Computed values

According to r²SCAN, KNa(BH4)2 [R-3m] has an EFG tensor eigenvalue V_zz for K of 0.22 ×10²¹ V/m², an asymmetry parameter of the electric field gradient at K of 0.00, a size of the K NMR quadrupolar coupling C_Q of 0.321 MHz, a highest NQR transition frequency for K of 0.160 MHz, an EFG tensor eigenvalue V_zz for Na of -0.035 ×10²¹ V/m² and an asymmetry parameter of the electric field gradient at Na of 0.00. At the PBEsol level, Co2Mo4NbTa2 [C2/m] shows an avg. distance from Co to its 14 NNs of 2.840 angstrom. At the r²SCAN+D3(BJ) level, C18H8N4O2 [P21/c] (at 2 GPa) shows a lattice parameter along the a axis of 3.555 angstrom, a b-axis lattice constant of 8.904 angstrom, a c-axis lattice parameter of 17.88 angstrom, a crystal density of 1.844 g/cm^3, a nearest-neighbor distance averaged over all atoms of 1.190 angstrom and a shortest H nearest-neighbour distance of 1.078 angstrom. In the lab, C18H8N4O2 (P21/c) shows a = 3.893 Å (single crystal, 296 K, single-crystal X-ray diffraction, on the paper's own axes). According to TASK, H7NSSi2 [Cc] has a calculated band gap of 4.18 eV. At the r²SCAN level, K2LiO4P [C2/m] shows an electron m* at 15° relative to [101] of 0.59 mₑ and an electron effective mass perpendicular to that direction of 0.51 mₑ. According to r²SCAN, YSc2MgC [P4/mmm] has an ω_p of 2.37 eV, a root-mean-square Fermi velocity of 2.67 ×10⁵ m/s, a ρλ of 24.6 ×10⁻¹⁶ Ω m², a smallest intraband plasma frequency of 1.53 eV, a Drude plasma energy (maximum over directions) of 2.70 eV and a ρ_0λ along the best axis of 19.2 ×10⁻¹⁶ Ω m². According to r²SCAN, C3MoTi2 [Pnma] has a formation energy of -0.68 eV per atom. According to r²SCAN, aluminum phosphate [I-4] (remark: signs depend on the cell's orientation) has a piezoelectric stress coefficient e14 of 0.06 C/m2, a piezoelectric stress coefficient e15 of -0.10 C/m2, a piezoelectric stress coefficient e31 of -0.26 C/m2 and a piezoelectric stress coefficient e36 of 0.20 C/m2. According to r²SCAN+U, CoLi3MnO5 [C2/m] has an effective mass of electrons at an angle of 13° to the normal of the (100) plane of 35 mₑ. At the r²SCAN+U level, Ba2CrO4 [P2_1/c] shows a density of states effective mass for electrons of 1.5 mₑ, a N_c at 300 K of 4.7e+19 per cm³, a separation between the lowest conduction band and the next one of the same spin of 0.14 eV, a hole effective mass m_p* of 6.0 mₑ, a m*_DOS,h of 5.2 mₑ and a VB effective density of states at 300 K of 3e+20 per cm³. According to G0W0+BSE, BiF5N2 [Immm] (constrained to the SbN2F5 lattice) has an E_b^exc of the direct-exciton ground state of 3.535 eV, a photon energy of the first optically allowed exciton resonance of 4.485 eV and an index of refraction at 589 nm (excitons included) of 1.438. According to PBEsol, CsAuCdTe2 [Cmme] has a lowest zone-center optical phonon frequency (negative if imaginary) of -26.59 cm⁻¹.